With r²SCAN, we obtain for CaLaH₅ (R3̄m, No. 166) a magnetic moment of 0.0 μB per atom.
With PET-OMAD-S (machine-learned potential), we obtain for TiGe (P3̄m1, No. 164) a volume of 17 Å³ per atom.
Calculations on rock-salt caesium chloride with HSE06 yield a calculated band gap of 6.2 eV. In the lab, CsCl (Pm-3m) shows a band gap of 8.1 eV.
With r²SCAN+U, we obtain for Ca₄MnO₅ (R3̄m, No. 166) a density of 3.72 g/cm³ and an energy above competing phases of 15 meV/atom.
Calculations on SrMg2N2 (P-3m1) (+1.6% uniaxial strain along [11-20]) with PBEsol yield an energy relative to the unstrained cell of 1.828 meV/atom and a uniaxial stress, positive in tension of 2.610 GPa.
With HSE06, we obtain for Li₂Sr₂W₃O₁₂ (R32, No. 155) a formation energy of -2.4 eV per atom.
Calculations on Nb5Si3 (P63/mcm) with r²SCAN yield a density of states within about 0.4 eV of the Fermi level of 0.641 states/eV per atom.
With PBEsol, we obtain for rock-salt strontium monoxide ((001) plane strained biaxially by -3%) (remark: without LO-TO splitting) a highest zone-center phonon of 270 cm⁻¹. Experimentally, unstrained SrO (Fm-3m) has a highest zone-centre phonon of 224.2 cm⁻¹ (TO mode).
With r²SCAN, we obtain for TiTaCo₆ (Amm2, No. 38) a calculated band gap of 0.0 eV.
Calculations on LaScS₃ (Pnma, No. 62) with r²SCAN yield a density of 4.07 g/cm³, an energy above competing phases of -25 meV/atom and a cohesive energy of 5.76 eV/atom.
With HSE06, we obtain for CsLiHf₂S₅ (Cmcm, No. 63) a calculated band gap of 2.4 eV.
With r²SCAN+rVV10, we obtain for Sr3Sc2O5Br2 (I4/mmm) a density of 4.71 g/cm³, an energy above competing phases of 1 meV/atom and a cohesive energy of 5.93 eV/atom.
Calculations on LiBeN (P6₃/mmc, No. 194) with PBE yield a bulk modulus of 113 GPa.
Calculations on MnIn₃As₄ (P4̄3m, No. 215) with PBE yield a largest atomic moment of 3.61 μB, a magnetisation of 0.21 T, a size of the spin polarisation at Fermi level of 100 % and a lead of parallel spins over the best other order of 19 meV per magnetic atom.
Calculations on O3-NaScO2 (R-3m) (+1% biaxial strain in the (0001) plane) with PW91 yield a volume of 12 Å³ per atom. Measurements on unstrained NaScO2 (R-3m) find a volume of 11.77 Å³/atom (diffraction).
With HSE06, we obtain for Ba₂MgBiSb (Cmc2₁, No. 36) a formation energy of -1.1 eV per atom.
With r²SCAN, we obtain for AlB2-type scandium diboride (P6/mmm, No. 191) a phonon-limited resistivity at 300 K along the best direction in r2SCAN of 8.42 μΩ cm, a ratio of the highest to the lowest resistivity by direction in r2SCAN of 1.11, a phonon-limited resistivity at 77 K by Ziman's formula in r2SCAN of 0.22 μΩ cm, a rise of the phonon-limited resistivity with temperature at 300 K of 0.56 % per K, a Drude lifetime of the electrons at 300 K in r2SCAN of 18.1 fs and a plasma energy in r2SCAN of 5.57 eV.
With AM05, we obtain for CsK₂Bi (Fm3̄m, No. 225) a formation energy of -0.5 eV per atom.
Calculations on Ca₃Ag₂Zn₂P₄ (P3̄m1, No. 164) with r²SCAN+rVV10 yield a density of 4.46 g/cm³, an energy above competing phases of 47 meV/atom and a cohesive energy of 3.59 eV/atom.
With r²SCAN, we obtain for cobalt diboride (Pnma, No. 62) (non-spin-polarized) a density of 5.48 g/cm³, a cohesive energy of 5.63 eV/atom and a states at Fermi level of 0.39 per eV per atom.
Calculations on CaThNb2O8 (C2) with r²SCAN yield a highest vibration at Γ, without the longitudinal shift of 806 cm⁻¹, a strongest Raman line between 700 and 1400 cm⁻¹ of 806 cm⁻¹, a scattering efficiency of the strongest Raman line between 700 and 1400 cm⁻¹ of 263.1 10⁻⁹ per cm and steradian, a scattering efficiency of all the Raman lines between 700 and 1400 cm⁻¹, longitudinal ones aside of 287.1 10⁻⁹ per cm and steradian and a share of the strongest Raman line between 700 and 1400 cm⁻¹ in the spectrum's area of 22 %.
Calculations on Cu3Au-type HfRh₃ with PBEsol yield a density of states within about 0.2 eV of the Fermi level of 0.900 states/eV per atom, a mean Fermi velocity of 4.274 10⁵ m/s, a shear modulus (Hill average) of 126.4 GPa, a Young's modulus (Hill average) of 324.4 GPa, an elastic constant C11 of 356.7 GPa and an elastic constant C12 of 195.3 GPa.
With r²SCAN+rVV10, we obtain for NaLiB₂O₄ (I4̄, No. 82) a density of 3.07 g/cm³, an energy above competing phases of 69 meV/atom and a cohesive energy of 5.81 eV/atom.
With r²SCAN+rVV10, we obtain for Li2SnSiS4 (Cm) a formation energy of -1.0 eV per atom.